Calculated properties

formula & symmetry & functional & m*/m_band (DMFT) & Sommerfeld coefficient γ per formula unit from DMFT [mJ/(mol K²)] & DMFT instantaneous local magnetic moment [Bohr magnetons] & long-lived local magnetic moment (DMFT) [Bohr magnetons] & band gap of the paramagnetic state from DMFT [eV] & observed \\
\hline
RuLi2O3 & C2/m & PBEsol+DMFT at 600 K, paramagnetic & 1.93 & 40.8 & 1.623 & 0.68 & 0.0 & RuLi2O3 (monoclinic dimerized honeycomb (valence bond crystal), P21/m): band gap 0.11 eV (single crystal, 300 K, infrared reflectance with Tauc-Lorentz fit) \\